DFT results

We ran r2SCAN on orthorhombic ScGe2 (space group Cmcm) and found that its volumetric expansion from zero-point vibrations relative to the static lattice is 0.54 % of volume, its average atomic volume at 300 K is 18.66 Å^3/atom, its mass density at 300 K is 5.64 g cm⁻³, its static-lattice bulk modulus is 83 GPa, its B(0 K) is 81 GPa and its B(300 K) is 79 GPa.

We ran r2SCAN on trigonal Ni2In3 (space group P-3m1) and found that its volumetric expansion from zero-point vibrations relative to the static lattice is 0.45 % of volume, its average atomic volume at 300 K is 17.84 Å^3/atom, its mass density at 300 K is 8.60 g cm⁻³, its static-lattice bulk modulus is 109 GPa, its B(0 K) is 107 GPa and its B(300 K) is 102 GPa. When it is measured, the volume is 17.65 Å³/atom (diffraction).

When NaCl-type ScS is calculated with r2SCAN, the volumetric expansion from zero-point vibrations relative to the static lattice is 0.68 % of volume, the average atomic volume at 300 K is 17.92 Å^3/atom, the mass density at 300 K is 3.57 g cm⁻³, the static-lattice bulk modulus is 106 GPa, the B(0 K) is 103 GPa and the B(300 K) is 101 GPa. As measured, it has a volume of 17.23 Å³/atom (diffraction) and a density of 3.59 g/cm³ (pycnometry).